Calculated properties

Ni₄AlAs₃ [P6̄m2]
functional: r²SCAN
distance to the convex hull: 68 meV atom⁻¹
cohesive energy per atom: 4.18 eV per atom
density of states at the Fermi level: 0.60 per eV per atom
bare Sommerfeld coefficient: 11.28 mJ/(mol K²)
theoretical density: 7.25 g/cc

MnGa₂AlS₆ [C2/c]
functional: r²SCAN
C_v(50 K): 47 J/(mol K)
C_v(100 K): 117 J/(mol K)
C_v(200 K): 194 J/(mol K)
C_v(298 K): 221 J/(mol K)
C_v(600 K): 242 J/(mol K)
C_v(1000 K): 247 J/(mol K)

AuGeAs [C2]
functional: r²SCAN
vibrational entropy S_vib at T = 50 K: 14.1 J/(mol K)
vibrational entropy S_vib at T = 100 K: 39.0 J/(mol K)
vibrational entropy S_vib at T = 200 K: 79.2 J/(mol K)
vibrational entropy S_vib at T = 298 K: 106.5 J/(mol K)
vibrational entropy S_vib at T = 600 K: 156.9 J/(mol K)
vibrational entropy S_vib at T = 1000 K: 195.0 J/(mol K)

TiCoAl₂ [R3̄m]
functional: PBEsol+DMFT
Sommerfeld parameter γ: 18.508 mJ/(mol K²)

Zr₆PtAl₂ [P6̄2m]
functional: r²SCAN
distance to the convex hull: 8 meV atom⁻¹
cohesive energy per atom: 5.76 eV per atom
density of states at the Fermi level: 0.97 per eV per atom
bare Sommerfeld coefficient: 20.52 mJ/(mol K²)
theoretical density: 7.00 g/cc
spin-orbit-corrected formation energy per atom: -0.541 eV per atom

Lu₂Au [Pnma]
functional: r²SCAN
distance to the convex hull: 0.0 meV atom⁻¹
cohesive energy per atom: 4.74 eV per atom
density of states at the Fermi level: 0.53 per eV per atom
bare Sommerfeld coefficient: 3.75 mJ/(mol K²)
theoretical density: 12.51 g/cc
spin-orbit-corrected formation energy per atom: -0.752 eV per atom

Tl2PdCl4 [P4/mmm]
functional: r²SCAN+rVV10
vibrational entropy S_vib at T = 50 K: 72.8 J/(mol K)
vibrational entropy S_vib at T = 100 K: 147.0 J/(mol K)
vibrational entropy S_vib at T = 200 K: 247.1 J/(mol K)
vibrational entropy S_vib at T = 298 K: 311.5 J/(mol K)
vibrational entropy S_vib at T = 600 K: 430.5 J/(mol K)
vibrational entropy S_vib at T = 1000 K: 519.4 J/(mol K)

Ba₂RhPt₃Bi₄ [P4̄m2]
functional: r²SCAN+rVV10
distance to the convex hull: 22 meV atom⁻¹
cohesive energy per atom: 4.51 eV per atom
density of states at the Fermi level: 0.60 per eV per atom
bare Sommerfeld coefficient: 14.3 mJ/(mol K²)
theoretical density: 11.59 g/cc
spin-orbit-corrected formation energy per atom: -0.555 eV per atom

Zr5Sb3P [P63/mcm]
functional: r²SCAN
distance to the convex hull: 19 meV atom⁻¹
cohesive energy per atom: 5.40 eV per atom
density of states at the Fermi level: 0.66 per eV per atom
bare Sommerfeld coefficient: 13.95 mJ/(mol K²)
theoretical density: 7.49 g/cc
spin-orbit-corrected formation energy per atom: -1.010 eV per atom

Pt₂Sc₂O₇ [Fd3̄m]
functional: r²SCAN, quasi-harmonic to first order, at constant pressure, with the electrons' part, if any
heat capacity at constant pressure at 300 K (r2SCAN): 204 J/(mol K)

LiAgGa₂Te₄ [I4̄]
functional: PBEsol
coefficient of linear expansion at 300 K averaged over the three principal axes: 8.075 ×10⁻⁶ K⁻¹
Grüneisen constant γ at 300 K: 0.690
heat capacity C_p at 300 K: 190.32 J/(mol K)
298.15 K entropy: 330.96 J/(mol K)

ordered ZnSe₀.₈₇₅S₀.₁₂₅ [F4̄3m]
functional: r²SCAN
V(300 K): 22.52 A^3/atom
ρ(300 K): 5.11 g/cc
static bulk modulus B_0: 67 GPa
bulk modulus (0 K): 66 GPa
bulk modulus (300 K): 65 GPa
isobaric heat capacity at 300 K: 47.4 J/(mol K)

Y₂ScAu₆ [C2/m]
functional: r²SCAN
distance to the convex hull: 94 meV atom⁻¹
cohesive energy per atom: 4.46 eV per atom
density of states at the Fermi level: 0.50 per eV per atom
bare Sommerfeld coefficient: 10.62 mJ/(mol K²)
theoretical density: 12.75 g/cc
spin-orbit-corrected formation energy per atom: -0.821 eV per atom

Sr₂Sn₂As₂P [C2/m]
functional: r²SCAN+rVV10
distance to the convex hull: 63 meV atom⁻¹
cohesive energy per atom: 3.72 eV per atom
density of states at the Fermi level: 0.20 per eV per atom
bare Sommerfeld coefficient: 3.22 mJ/(mol K²)
theoretical density: 4.87 g/cc
spin-orbit-corrected formation energy per atom: -0.793 eV per atom

Ni₁₄PtSn [Amm2]
functional: r²SCAN
distance to the convex hull: 94 meV atom⁻¹
cohesive energy per atom: 4.61 eV per atom
density of states at the Fermi level: 0.97 per eV per atom
bare Sommerfeld coefficient: 36.8 mJ/(mol K²)
theoretical density: 10.21 g/cc
spin-orbit-corrected formation energy per atom: 0.019 eV per atom

NiAs-type CrTe [P63/mmc]
functional: r²SCAN
distance to the convex hull: 29 meV atom⁻¹
cohesive energy per atom: 3.25 eV per atom
density of states at the Fermi level: 0.38 per eV per atom
bare Sommerfeld coefficient: 1.78 mJ/(mol K²)
theoretical density: 6.28 g/cc
spin-orbit-corrected formation energy per atom: -0.366 eV per atom

CuAl2-type Ta₂Ni
functional: r²SCAN
298.15 K entropy: 105.30 J/(mol K)

CuMnIn₄S₈ [R3m]
functional: r²SCAN
vibrational entropy S_vib at T = 50 K: 49 J/(mol K)
vibrational entropy S_vib at T = 100 K: 148 J/(mol K)
vibrational entropy S_vib at T = 200 K: 322 J/(mol K)
vibrational entropy S_vib at T = 298 K: 445 J/(mol K)
vibrational entropy S_vib at T = 600 K: 679 J/(mol K)
vibrational entropy S_vib at T = 1000 K: 855 J/(mol K)

SmCuSn [P6₃/mmc]
functional: r²SCAN
remark: 4f levels left out
distance to the convex hull: 38 meV atom⁻¹
density of states at the Fermi level: 0.26 per eV per atom
bare Sommerfeld coefficient: 1.83 mJ/(mol K²)
theoretical density: 8.06 g/cc
spin-orbit-corrected formation energy per atom: -0.647 eV per atom

NbPd₂P₂ [P3̄m1]
functional: PBEsol+DMFT
Sommerfeld parameter γ: 6.250 mJ/(mol K²)

Co2FeSi [Fm-3m]
functional: r²SCAN
distance to the convex hull: 0.0 meV atom⁻¹
cohesive energy per atom: 5.11 eV per atom
density of states at the Fermi level: 0.17 per eV per atom
bare Sommerfeld coefficient: 1.56 mJ/(mol K²)
theoretical density: 7.63 g/cc

InGaPAs [P3m1]
functional: r²SCAN
298.15 K entropy: 128.68 J/(mol K)

Mg4CuAu5 [P4/mmm]
functional: r²SCAN
distance to the convex hull: 11 meV atom⁻¹
cohesive energy per atom: 3.28 eV per atom
density of states at the Fermi level: 0.25 per eV per atom
bare Sommerfeld coefficient: 5.9 mJ/(mol K²)
theoretical density: 11.3 g/cc
spin-orbit-corrected formation energy per atom: -0.507 eV per atom

Pd21Ge8 [I41/a]
functional: r²SCAN
C_v(50 K): 267 J/(mol K)
C_v(100 K): 516 J/(mol K)
C_v(200 K): 658 J/(mol K)
C_v(298 K): 693 J/(mol K)
C_v(600 K): 716 J/(mol K)
C_v(1000 K): 719 J/(mol K)

HfO2 [P42/nmc], at 2.5 GPa
functional: PET-OMAD-S (machine-learned potential)
lowest zone-center optical phonon frequency (negative if imaginary): 103.5 cm⁻¹
coefficient of linear expansion at 300 K averaged over the three principal axes: 11.12 ×10⁻⁶ K⁻¹
in-plane (⊥ c) coefficient of linear thermal expansion at 300 K: 9.538 ×10⁻⁶ K⁻¹
c-axis coefficient of thermal expansion (CTE) at 300 K: 14.30 ×10⁻⁶ K⁻¹
Grüneisen constant γ at 300 K: 2.160
heat capacity C_p at 300 K: 58.23 J/(mol K)
observed: HfO2 (P21/c) at ambient pressure: heat capacity 60.3 J/(mol K) (298.15 K, evaluated compilation); HfO2 (monoclinic, P21/c) at ambient pressure: linear thermal expansion coefficient 5.8 10⁻⁶/K (ceramic, mean up to the upper temperature), linear thermal expansion coefficient 6.3 10⁻⁶/K (ceramic, mean value up to 1200 °C)

Au5Sn4Sb [R-3m]
functional: r²SCAN
distance to the convex hull: 37 meV atom⁻¹
cohesive energy per atom: 3.35 eV per atom
density of states at the Fermi level: 0.45 per eV per atom
bare Sommerfeld coefficient: 10.6 mJ/(mol K²)
theoretical density: 11.4 g/cc
spin-orbit-corrected formation energy per atom: -0.074 eV per atom

Yb₂VF₈ [P1̄]
functional: r²SCAN+U
distance to the convex hull: 0.0 meV atom⁻¹
density of states at the Fermi level: 1.04 per eV per atom
bare Sommerfeld coefficient: 26.8 mJ/(mol K²)
theoretical density: 6.33 g/cc
spin-orbit-corrected formation energy per atom: -3.904 eV per atom

Mo₂PtS₆ [P3̄m1]
functional: PBEsol+DMFT
Sommerfeld parameter γ: 5.463 mJ/(mol K²)

CoRh₂ [P3̄m1]
functional: r²SCAN
distance to the convex hull: 67 meV atom⁻¹
cohesive energy per atom: 5.15 eV per atom
density of states at the Fermi level: 1.06 per eV per atom
bare Sommerfeld coefficient: 7.53 mJ/(mol K²)
theoretical density: 11.3 g/cc

CaBi₂TeO₈ [Cmmm]
functional: r²SCAN
distance to the convex hull: 109 meV atom⁻¹
cohesive energy per atom: 4.08 eV per atom
density of states at the Fermi level: 0.13 per eV per atom
bare Sommerfeld coefficient: 3.7 mJ/(mol K²)
theoretical density: 6.94 g/cc
spin-orbit-corrected formation energy per atom: -1.357 eV per atom

Rh8PdPt2 [C2/m]
functional: r²SCAN
distance to the convex hull: 32 meV atom⁻¹
cohesive energy per atom: 5.35 eV per atom
density of states at the Fermi level: 1.46 per eV per atom
bare Sommerfeld coefficient: 37.8 mJ/(mol K²)
theoretical density: 14.13 g/cc
spin-orbit-corrected formation energy per atom: 0.011 eV per atom

ScHfCo2Al4 [Amm2]
functional: r²SCAN
distance to the convex hull: 33 meV atom⁻¹
cohesive energy per atom: 4.78 eV per atom
density of states at the Fermi level: 0.60 per eV per atom
bare Sommerfeld coefficient: 11.36 mJ/(mol K²)
theoretical density: 6.03 g/cc
spin-orbit-corrected formation energy per atom: -0.509 eV per atom